Calculated properties

## In2 K1 (space group Imma, orthorhombic)
DFT-r2SCAN results
total magnetic moment per atom: 0.00 μB per atom

## Ba3 F2 Fe2 O5 (space group I4/mmm, tetragonal)
DFT-r2SCAN results
mass density: 5.78 g/cm3
E<sub>coh</sub> per atom: 5.36 eV atom⁻¹

## H6 Si1 Sr1 (space group R-3m, rhombohedral)
rev-vdW-DF2 results
mean atomic volume: 9.7 Å³ per atom

## YLuCl6 (space group C2), sheet, 1 layer
r²SCAN+D3(BJ)-ATM results
cleavage energy E<sub>cl</sub>: 0.13 J m⁻²

## spinel ZnAl<sub>2</sub>S<sub>4</sub>
DFT-r2SCAN results
ΔE<sub>f</sub>: -1.20 eV atom⁻¹

## RbTlPbO2 (space group C2/m)
DFT-HSE06 results
theoretical minimum direct band gap: 2.30 eV

## In1 N2 Sc1 (space group P-4m2, tetragonal)
PET-MAD-S 1.6 (machine-learned potential) results
ΔE<sub>f</sub>: -0.98 eV atom⁻¹

## Sb1 Sc1 Zn1 (space group F-43m, cubic)
LDA (VWN) results
DOS within ~0.2 eV of E<sub>F</sub>: 0.739 states/eV per atom
mean carrier speed at the Fermi energy: 4.788 10⁵ m/s

## antiperovskite Sr<sub>3</sub>NSb, +2.4% biaxial strain in the (111) plane
DFT-HSE06 results
theoretical electronic band gap: 0.93 eV
experiment: Sr3NSb (Pm-3m): optical gap 1.15 eV (at an unstated temperature, by diffuse reflectance, on a powder)

## CsTaO2F2 (space group P4/mmm)
r²SCAN+rVV10 results
mass density: 6.37 g/cm3
E<sub>coh</sub> per atom: 6.04 eV atom⁻¹

## aluminum-doped silicon with a dopant concentration of 10^20.25 cm⁻³, grown at 625 °C under a hydrogen partial pressure of 10^−1 bar and subsequently annealed at 300 °C
VASP (PBEsol with hybrid band edges) results
remark: in holes, at the solubility limit
log10 of the doping limit per cubic centimeter: 17.81

## Au3 In1 (100) (space group I4/mmm, tetragonal), 4.1 Å film
DFT-PBEsol results
remark: doubtful
DOS within ~0.2 eV of E<sub>F</sub>: 0.290 states/eV per atom

## BaSrBe4P4 (space group Cmmm)
DFT-r2SCAN results
mass density: 3.65 g/cm3
ΔE vs. competing phases: 5 meV atom⁻¹
E<sub>coh</sub> per atom: 4.10 eV atom⁻¹

## Ga2 S3 (space group Cmc2<sub>1</sub>, orthorhombic)
DFT-HSE06 results
theoretical minimum direct band gap: 3.37 eV
experiment: Ga2 S3 (Cc): band gap 2.8 eV

## Cu2 S2 Tl1 (space group Pnma, orthorhombic)
DFT-r2SCAN results
total magnetic moment per atom: 0.00 μB per atom

## Pt6 Sn6 Ta5 (space group Cm, monoclinic)
DFT-PBE results
total magnetic moment per atom: 0.00 μB per atom

## Ni1 Pd1 Sb2 (space group P-3m1, trigonal)
r²SCAN+rVV10 results
ΔE<sub>f</sub>: -0.35 eV atom⁻¹

## Cs2GeF6 (space group Fm-3m)
DFT-r2SCAN results
mean atomic volume: 20.1 Å³ per atom
experiment: volume 20.18 Å³/atom (diffraction)

## Be1 Mg2 Rh2 Zn1 (space group P4/mmm, tetragonal)
DFT-r2SCAN results
mean atomic volume: 14.2 Å³ per atom

## Hf2 O7 Y2 (space group P1, triclinic)
DFT-r2SCAN results
theoretical minimum direct band gap: 5.01 eV

## 2H-WSSe, free-standing 2D crystal, 4 layers
r²SCAN+D3(BJ) results
cleavage energy E<sub>cl</sub>: 0.55 J m⁻²

## Mn1 Ni1 S2 (space group Pmc2<sub>1</sub>, orthorhombic)
r²SCAN+rVV10 results
mean atomic volume: 18.6 Å³ per atom

## Be2C (space group Fm-3m), +1.5% biaxial strain in the (001) plane
DFT-PBEsol results
lowest zone-centre optic mode frequency (negative when imaginary): 615.3 1/cm
orientation-averaged phonon thermal conductivity at room temperature: 93.33 W/(m·K)
κ<sub>L</sub> (⊥ c, 300 K): 94.53 W/(m·K)
c-axis lattice thermal conductivity at room temperature: 90.95 W/(m·K)
mean phonon thermal conductivity κ<sub>ph</sub> at room temperature, excluding phonon-isotope scattering: 94.37 W/(m·K)
experiment: unstrained Be2C (CaF2 type, Fm-3m): thermal conductivity 21 W/(m K); unstrained Be2C (Fm-3m): thermal conductivity 0.209 W/(cm K) (298 to 898 K); unstrained Be2C (cubic, Fm-3m): thermal conductivity 20.9 W/(m K)

## zinc blende BP, at 6 GPa
DFT-PBE results
harmonic average of the effective mass of holes over crystal directions: 0.282 m_0

## NdRu2Ir2B4 (space group P-4)
r²SCAN+rVV10 results
maximum plasma energy ħω_p: 4.12 eV
plasma frequency anisotropy ω<sub>p</sub>,max/ω<sub>p</sub>,mid: 3.2

## γ-TiAl (space group P4/mmm), at 2 GPa
DFT-r2SCAN results
DOS within ~0.2 eV of E<sub>F</sub>: 0.784 states/eV per atom
mean carrier speed at the Fermi energy: 4.169 10⁵ m/s

## rock-salt NaF (space group Fm-3m)
DFT-PBEsol results
lattice parameter a: 4.628 Å
mass density: 2.813 g/cm3
average nearest-neighbor distance: 2.314 Å
minimum distance from Na to its nearest neighbors: 2.314 Å
longest Na–X distance (X = first-shell neighbor): 2.314 Å
experiment: a = 4.62 Å (298 K), density 2.78 g/cm³ (villiaumite)

## Mn2Cl5 (space group C2/m)
r²SCAN+rVV10 results
mass density: 3.00 g/cm3
ΔE vs. competing phases: 21 meV atom⁻¹
E<sub>coh</sub> per atom: 3.43 eV atom⁻¹

## Au2 Gd1 Pd2 (space group Cmmm, orthorhombic)
DFT-r2SCAN results
mass density: 14.07 g/cm3
E<sub>coh</sub> per atom: 4.47 eV atom⁻¹
Fermi-level density of states: 0.15 per eV per atom

## zircon-type LuPO4 (space group I41/amd)
WC results
theoretical electronic band gap: 5.90 eV
experiment: optical gap 8.6 eV (host exciton creation energy)

## AgScSe2 (space group P-3m1)
r²SCAN+rVV10 results
theoretical minimum direct band gap: 1.43 eV

## w-BN, +0.75% shear strain between [11-20] and [0001]
GW (G₀W₀@PBEsol) results
theoretical electronic band gap: 6.72 eV
experiment: unstrained BN (hexagonal, P63/mmc): band gap 6.4 eV (approximate)